Calculated properties

RbCdCl<sub>3</sub> in P6<sub>3</sub>/mmc | r2SCAN | volume: 29.1 Å³ per atom; vs measured: RbCdCl3 (Pnma): volume = 26.90 Å³/atom (diffraction)
BaCaGeBi in Pmmm | HSE06 | volume: 31.6 Å³ per atom